Computed values

- Mg<sub>14</sub>ZrAl [Amm2]: r2SCAN principal EFG component V<sub>zz</sub> at the Zr site 2.70 ×10²¹ V/m², asymmetry parameter of the electric field gradient at Zr 0.41, absolute value of eQV_zz/h at the zirconium nucleus 11.5 MHz, highest NQR transition frequency for Zr 3.35 MHz, principal EFG component V<sub>zz</sub> at the Al site -2.88 ×10²¹ V/m², asymmetry parameter of the electric field gradient at Al 0.05
- CoRhSb<sub>2</sub> [P-3m1]: r2SCAN interband ε<sub>2</sub> at 3 eV 10, interband ε<sub>2</sub> at 5 eV 11
- ordered Hf<sub>0.5</sub>Zr<sub>0.5</sub>O<sub>2</sub> [Pc], Al–Sr complex (Al<sub>Zr</sub>–Sr<sub>Hf</sub>), ordered alloy structure: r2SCAN metastable E(3−/2−) - E<sub>VBM</sub> 0.83 eV
- Cs<sub>3</sub>SbS<sub>3</sub> [P2<sub>1</sub>3]: r²SCAN+rVV10 occupation n_5p per Cs atom 6.0, occupied Cs 5p band centre relative to the VBM -7.90 eV, occupation n_5s per Sb atom 1.7, occupied Sb 5s band centre relative to the VBM -8.33 eV, occupation n_5p per Sb atom 2.7, occupation n_3p per S atom 5.0
- Pt<sub>2</sub>ZrIn(111) slab [Fm-3m], In termination above Pt and, on the other side, Pt termination above Zr: r2SCAN averaged surface energy E<sub>surf</sub> 1.41 J/m², mean tensile surface stress averaged over in-plane directions 1.4 N/m
- Hf2CuAu [P4mm], (001) surface, ending in Cu over Hf: r2SCAN WF 4.59 eV
- Ca<sub>3</sub>SbAs [Cmce]: r²SCAN+rVV10 energy separation between the two highest valence bands 0.06 eV
- ZnCO<sub>3</sub> [P3<sub>1</sub>21]: r2SCAN compression modulus 31 GPa; vs expt.: ZnCO3 (R-3c): bulk modulus = 124 GPa (compression equation of state)
- Ti<sub>2</sub>AlC(0001) on Sr<sub>3</sub>P<sub>4</sub>(010): r²SCAN+rVV10 (remark: this method failed a lab check: work of separation) W<sub>sep</sub> 2.96 J/m²
- Ag2AlF5 [Immm]: r2SCAN compression modulus 75 GPa
- Ca3NiSn4 [Pmmn]: r2SCAN real dielectric function ε<sub>1</sub>(633 nm) 1.2, imaginary dielectric function ε<sub>2</sub>(633 nm) 15
- zinc-blende InP, Zn–vacancy complex (Zn<sub>In</sub>–v<sub>P</sub>): HSE06 binding energy of the complex for (Zn<sub>In</sub>-v<sub>P</sub>)[2+] formed from Zn<sub>In</sub>[−] + v<sub>P</sub>[3+] (positive = bound) 1.26 eV, binding energy of the complex for (Zn<sub>In</sub>-v<sub>P</sub>)[0] formed from Zn<sub>In</sub>[−] + v<sub>P</sub>[+] (positive = bound) 0.75 eV
- NaLuS<sub>2</sub> [R-3m], Na antisite on the Lu site (Na<sub>Lu</sub>): DD-RSH-CAM (remark: further charges may be stable) E(2−/0) - E<sub>VBM</sub> 1.07 eV, E<sub>CBM</sub> - E(2−/0) 2.94 eV
- Na2Ca2OsO6 [C2/m]: r2SCAN effective mass of electrons 41.00 m0
- HfPd3Ga2 [P-3m1], neutral Ga vacancy (next to 6 Hf and 8 Pd), 36-atom cell: rMS-RPBEl average DOS within approximately ±0.4 eV of the Fermi level 0.436 states/eV per atom
- P63mc BeO(11-20) on Fm-3m PbTe(110): r²SCAN+rVV10 with HSE06 band edges barrier height for holes going from BeO to PbTe -3.79 eV
- Sr<sub>2</sub>Ga<sub>3</sub>Ge [Pmm2]: r2SCAN (remark: metallic, and in good metals electrons carry most of the heat) K/G 1.17, longitudinal sound velocity v<sub>L</sub> 4.65 km/s, shear sound velocity 2.93 km/s, mean acoustic wave velocity 3.23 km/s, T<sub>D</sub> 328 K, lower limit of lattice thermal conductivity 0.68 W/(m K)
- RbAuUSe3 [Cmcm], (010) surface, ending in half a plane of Rb over 2 Se, from the bulk band edges: r²SCAN+rVV10 surface ionization potential (IP) 2.44 eV
- BaSrTa<sub>2</sub>O<sub>6</sub> [P4/mmm]: r2SCAN electrical resistivity at 300 K 9.9 micro-ohm cm
- Ag<sub>2</sub>SO<sub>3</sub>(001) slab [P2<sub>1</sub>/c], 4.7 Å thick: r²SCAN+D4 calculated minimum vertical band gap 3.239 eV; vs expt.: bulk Ag2SO3 (P21/c): optical gap = 3.31 eV (powder, UV-vis diffuse reflectance)
- ZnMn3Cr8S16 [R3m]: r2SCAN average frequency weighted by the Zn partial VDOS 145 cm-1, average frequency weighted by the Mn partial VDOS 176 cm-1, average frequency weighted by the Cr partial VDOS 237 cm-1, average frequency weighted by the S partial VDOS 271 cm-1
- Y<sub>6</sub>ScZn<sub>2</sub> [C2/m]: r2SCAN compression modulus 48 GPa
- BiSc<sub>3</sub>O<sub>6</sub> [R-3], with the lattice vectors of YSc<sub>3</sub>O<sub>6</sub>: r2SCAN strong-absorption onset (α = 10 μm⁻¹) 4.244 eV, reflectance R at λ = 589 nm 15.32 %, index of refraction at 589 nm 2.286, extinction coefficient at 589 nm 0.000, index of refraction at 193 nm 2.567, extinction coefficient at 193 nm 1.643
- K<sub>2</sub>YbCdAs<sub>2</sub> [P-4m2]: r²SCAN+rVV10 second-order elastic constant C<sub>11</sub> 63.1 GPa, second-order elastic constant C<sub>12</sub> 15.4 GPa, second-order elastic constant C<sub>13</sub> 17.6 GPa, second-order elastic constant C<sub>33</sub> 48.0 GPa, second-order elastic constant C<sub>44</sub> 11.5 GPa, second-order elastic constant C<sub>66</sub> 26.2 GPa
- La<sub>3</sub>In<sub>2</sub>Sn [P-3m1]: r2SCAN real dielectric function ε<sub>1</sub>(633 nm) -7.8, imaginary dielectric function ε<sub>2</sub>(633 nm) 20
- SrCa<sub>2</sub>Ir [Pnma]: r2SCAN density ρ 4.92 g cm⁻³, energy relative to the most stable decomposition products 35 meV per atom, cohesive energy per atom 3.53 eV atom⁻¹, DOS(E<sub>F</sub>) 0.55 per eV per atom
- delta-SrSiO<sub>3</sub>, Si vacancy defect (v<sub>Si</sub>), crystallographic site 2i, (x, y, z) = (0.38, 0.66, 0.71): HSE06 E(+/2+) - E<sub>VBM</sub> 0.89 eV, E<sub>CBM</sub> - E(+/2+) 5.30 eV, E(2−/−) - E<sub>VBM</sub> 3.07 eV, E<sub>CBM</sub> - E(2−/−) 3.12 eV
- LiCuSi [P6<sub>3</sub>/mmc]: r2SCAN electrical resistivity at 300 K 16.7 micro-ohm cm
- ErSCl [Pmmn], electron carriers: r²SCAN+SOC maximum S²σ/τ at 300 K 17 ×10¹⁰ W/(m K² s), maximum S²σ/τ at 600 K 52 ×10¹⁰ W/(m K² s), maximum S²σ/τ at 900 K 83 ×10¹⁰ W/(m K² s)
- In<sub>3</sub>CrCl<sub>6</sub> [R-3c]: r²SCAN+U+rVV10 electron DOS effective mass 2.8 m0, effective density of states for electrons at T = 300 K 1.2e+20 cm⁻³, energy separation to the next conduction band of the same spin 0.00 eV, energy separation to the opposite-spin conduction band minimum 1.17 eV, effective mass (holes) 0.99 m0, m<sub>dh</sub>* 2.2 m0
- TiMnRhSn [F-43m]: PBEsol (remark: without LO-TO splitting) highest Γ-point phonon frequency 243 cm-1
- Mo2IrO6 [P-3m1], at 2.5 GPa: r2SCAN (remark: not the ground state) a 3.506 Å, length of lattice vector c 8.331 Å, density ρ 8.992 g cm⁻³, mean nearest-neighbour (NN) spacing 2.094 Å, smallest first-neighbour distance of molybdenum 2.108 Å, maximum first-shell bond length around molybdenum 2.142 Å